Compound	Space group	Case	Functional	Remark	Result	experiment
YbPtAl	Pnma	-	r2SCAN	-	NN Pt–Al separation 2.57 angstrom; NN Yb–Pt separation 2.91 angstrom	-
TeSe2	R-3m	As on Se's site	r2SCAN+rVV10 with HSE06 band edges	-	E(3+/2+) - E$_{VBM}$ 0.20 eV; E$_{CBM}$ - E(3+/2+) 0.21 eV	-
monoclinic K$_3$ErBi$_2$S$_6$	C2/m, #12	-	r2SCAN+rVV10	-	m$_e$*[100] 0.41 mₑ; electron m* (∥ b) 0.42 mₑ; m$_e$* (⊥ ab) 17 mₑ	-
tetragonal Ni$_9$IrPt$_2$	P4/mmm, #123	-	r2SCAN	-	d ln μ/d ln V of the magnetic moment μ 0.89; bulk modulus −V(∂P/∂V) 230 GPa	-
orthorhombic Cu$_2$In$_6$O$_5$Br$_5$	Immm, #71	-	r2SCAN	-	formation energy per atom -1.20 eV per atom	-
monoclinic HfZrS$_3$Se	Pm, #6	+2% uniaxial strain along [001], other dimensions held	PET-OMat-S+D3(BJ) (machine-learned potential)	-	elastic strain energy 3.670 meV atom⁻¹; uniaxial tensile stress (negative in compression) 2.558 GPa	-
rhombohedral PtN$_2$O$_2$	R-3m, #166	-2.4% uniaxial strain along [1-100]	HSE06+D3(BJ)	-	calculated direct band gap 3.825 eV; median of the optical transition energies 7.347 eV	-
orthorhombic Ca$_2$Ag$_5$Ga$_3$	Cmc2$_1$, #36	-	r2SCAN	-	worst-axis resistivity scaling figure of merit ρ$_0$ × λ 40.0 ×10⁻¹⁶ Ω m²	-
monoclinic Nb$_{12}$WO$_{33}$	-	-	HSE06	-	calculated minimum direct band gap 3.58 eV	-
Ba3(PO4)2	R-3m	K on Ba's site, site 6c at 0 0 0.21	r2SCAN with HSE06 band edges	further charges may be stable	emission linewidth at room temperature for electron capture by the 0 charge state 0.80 eV	-
rhombohedral MnCu$_6$Au$_{12}$	R-3, #148	-	r2SCAN	-	Mn-site V$_{zz}$ 0.57 ×10²¹ V/m²; Mn quadrupolar asymmetry parameter η$_Q$ 0.12; Mn quadrupolar coupling constant C$_Q$ (absolute value) 4.58 MHz; highest ν$_{NQR}$(Mn) 1.37 MHz	-
orthorhombic SrCuScSe$_2$S	Cmcm, #63	hydrogen interstitial defect	r2SCAN with HSE06 band edges	-	emission FWHM at room temperature for hole capture in charge state -1 0.46 eV	-
trigonal Dy$_2$O$_2$S	P-3m1, #164	neutral oxygen-site vacancy, O-rich	r2SCAN	-	E$_{form}$ 6.84 eV	-
orthorhombic TaFeIrPt	Pmmm, #47	-	r2SCAN	-	optical reflectivity R at 450 nm 63 %; optical reflectivity R at 550 nm 60 %; optical reflectivity R at 633 nm 58 %; optical reflectivity R at 650 nm 57 %	-
InB3P2Sb2	P3m1	-	PBEsol	-	calculated energy gap 0.00 eV	-
I4$_1$/a CaMoO$_4$(001)/Pnma Sr$_3$GeO(010) interface	-	-	r2SCAN+rVV10 with HSE06 band edges	-	valence band offset of CaMoO$_4$ with respect to Sr$_3$GeO -4.60 eV; conduction band offset of CaMoO$_4$ with respect to Sr$_3$GeO -0.43 eV	-
triclinic C$_{20}$H$_{36}$NiS$_8$	P-1, #2	-	r2SCAN+rVV10	-	per-atom electron population of the occupied Ni(3d) states 8.7; nickel 3d band centre (filled states only, valence band top at zero) -2.18 eV; per-atom electron population of the occupied C(2p) states 3.2; per-atom electron population of the occupied H(1s) states 0.7; hydrogen 1s band centre (filled states only, valence band top at zero) -5.86 eV; per-atom electron population of the occupied S(3p) states 4.1	-
TlAuS	Pmma	-	r2SCAN+rVV10	-	average Bader volume of Tl 27.9 Å^3; average Bader volume of Au 24.2 Å^3; average Bader volume of S 25.4 Å^3	-
trigonal CuZnP	P3m1, #156	-	r2SCAN	-	NN Cu–P separation 2.26 angstrom; NN Zn–P separation 2.32 angstrom	-
monoclinic Ba$_2$CaWO$_6$	C2/m, #12	-	HSE06	-	calculated energy gap 4.35 eV	Ba2CaWO6 (I4/m): band gap = 3.6 eV (powder, diffuse reflectance)
MgCdS2	P-4m2	-	r2SCAN	-	average Bader volume of Mg 6.4 Å^3; average Bader volume of Cd 20.6 Å^3; average Bader volume of S 34.5 Å^3	-
tetragonal La$_2$NiCuBi$_4$	P-4m2, #115	-	r2SCAN+rVV10	-	density ρ 9.83 g/cm^3	-
monoclinic Tl$_2$YNpCl$_8$	P2/m, #10	-	r2SCAN+U	-	convex hull distance ΔE$_{hull}$ 83 meV atom⁻¹; density ρ 4.17 g/cm^3	-
triclinic Sr$_8$Ca$_8$Y$_7$Ru$_8$O$_{45}$(BO$_3$)	P1, #1	-	r2SCAN	-	rigidity modulus 66 GPa; Young modulus 170 GPa	-